V₆GeP (Pm3̄) / r²SCAN / Bader partial charge averaged over V sites 0.51 e / Bader partial charge averaged over Ge sites -1.42 e / Bader partial charge averaged over P sites -1.64 e
PS₃F (Pc), +3.6% equibiaxial strain in (100), other strain components zero / HSE06+D3 / m_e* 1.71 mₑ
Cs₂Pd₃US₆ (Fmmm) / r2SCAN+rVV10 / magnetization M 0.17 Bohr magnetons per atom
BaMgAg₂V₂O₈ (P3̄) / SCAN+rVV10 / E_f -2.44 eV atom⁻¹
double perovskite Ba₂EuNbO₆ (Fm3̄m) / r²SCAN / density of states effective mass for electrons 5.4 mₑ / N_C (300 K) 3.2e+20 per cm³ / energy of the next same-spin conduction band above the lowest conduction band 2.43 eV / E_CBM(opposite spin) − E_CBM 2.32 eV / m_h 2.2 mₑ / m_h* (DOS) 2.9 mₑ
cubic perovskite KPaO₃ / r2SCAN+rVV10 / density ρ 6.44 g/cm^3 / E_hull (compound itself excluded from the hull) -62 meV per atom / E_coh 6.66 eV atom⁻¹
β-Al0.75Ga1.25O3/β-AlIn0.5Ga0.5O3 on β-Ga2O3(001) / a dielectric-dependent hybrid+SOC (remark: this method failed a lab check: barrier for holes) / VBM of β-Al₀.₇₅Ga₁.₂₅O₃ relative to β-AlIn₀.₅Ga₀.₅O₃ -0.116 eV
MoIr₅ (P6̄2m) / r²SCAN / σ_abs/V for a small spherical nanoparticle in water at λ = 400–700 nm 7.5 μm²/μm³ / σ_abs/V for a small spherical nanoparticle in water at λ = 700–1350 nm 2.2 μm²/μm³
hexagonal ruthenium(101̄1) on top of cubic boron arsenide (110) / r2SCAN+rVV10 / minimum interfacial distance 2.09 Å / potential step due to the interface dipole 0.102 eV
BaMgRhSi (P4/nmm) / r²SCAN / σ_abs/V for a small spherical nanoparticle in water at λ = 400–700 nm 27 μm²/μm³ / σ_abs/V for a small spherical nanoparticle in water at λ = 700–1350 nm 7.3 μm²/μm³
KNdPdO3 (C2/m) / r²SCAN (remark: 4f levels left out) / constant-volume temperature coefficient of the bandgap at room temperature -0.31 meV/K / electron-phonon zero-point renormalization of the band gap (fixed lattice) -302 meV / phonon-induced band gap shift at room temperature (fixed lattice, including zero-point motion) -351 meV
C₁₂H₁₃Fe₂NO₆S₂ (P1̄) / r2SCAN+rVV10 / V/N 11.3 A^3/atom [experimental value: volume = 11.97 Å³/atom (150 K, diffraction)]